We ran BEEF-vdW on monoclinic Ti1 W3 in C2/m and found that its atomic volume is 16.1 Å³/atom. When hexagonal Be1 O1 in P63/m is calculated with r2SCAN, the atomic volume is 8.1 Å³/atom. Measurements on Be1 O1 (P63mc) find a volume of 6.90 Å³/atom (diffraction). When PdAsS in P213 is calculated with r2SCAN, the atomic volume is 17.9 Å³/atom. In experiments on it, the volume is 17.56 Å³/atom (diffraction). When tetragonal Al2 Ga1 Ti2 in P4/m is calculated with r2SCAN, the atomic volume is 15.7 Å³/atom. When monoclinic Al1 Ga2 Ir2 Y2 in Cm is calculated with PBEsol, the atomic volume is 18.5 Å³/atom. When tetragonal Pb1 Rh6 U1 in P4/mmm is calculated with r2SCAN, the atomic volume is 15.9 Å³/atom. When tetragonal Pd12 Sb3 Zn1 in P4/mmm is calculated with r2SCAN, the atomic volume is 15.8 Å³/atom. When Cd2HfSnO6 in R3 (-1.5% biaxial strain in the (0001) plane) is calculated with r2SCAN, the atomic volume is 12.4 Å³/atom.